Computed values

crystal	space group	method	frequency of the lowest Γ-point optical mode (negative values denote imaginary frequencies) [cm⁻¹]	mean coefficient of linear thermal expansion at T = 300 K [×10⁻⁶ K⁻¹]	mean Gruneisen parameter ⟨γ⟩ (300 K)	CP(T = 300 K) [J/(mol K)]	entropy S at T = 298.15 K [J/(mol K)]	measured
hafnium platinum silicide (HfPtSi)	F-43m	r2SCAN	183.5	6.133	1.581	69.81	93.87	-
hafnium lutetium boride (HfLuB4)	Pmmm	r2SCAN	150.2	5.402	1.332	101.52	91.26	-
TaNbAs2P2	Cm	r2SCAN	144.3	6.137	1.276	135.24	153.84	-
silver gallium sulfide (AgGaS2)	Cc	r2SCAN	32.59	6.230	0.724	91.20	137.12	AgGaS2 (I-42d): heat capacity 97.6 J/(mol K) (292 K), standard entropy 145.1 J/(mol K) (298 K, EMF); AgGaS2 (chalcopyrite, I-42d): linear thermal expansion coefficient 3.33 10⁻⁶/K (301 K, average over axes, X-ray powder diffraction)
dhcp Pd	-	r2SCAN	49.35	11.81	2.358	25.89	38.08	Pd (Fm-3m): linear thermal expansion coefficient 11.2 10⁻⁶/K, Grüneisen parameter 2.23 (derived from expansion, compressibility and heat capacity), standard entropy 37.6 J/(mol K) (298.15 K, evaluated compilation); Pd (phase not stated): heat capacity 26 J/(mol K) (293 K, listed as c_v)
titanium aluminum oxide (Ti6Al2O)	Fm-3m	PBEsol	170.9	7.575	1.338	195.48	200.52	-
intermetallic TaAl3	Pm-3m	r2SCAN	205.8	10.48	1.809	91.72	105.56	TaAl3 (I4/mmm): linear thermal expansion coefficient 11.7 10⁻⁶/K
intermetallic Ir2Rh	Immm	PET-OMAD-S (machine-learned potential)	139.5	6.492	2.442	72.09	98.07	-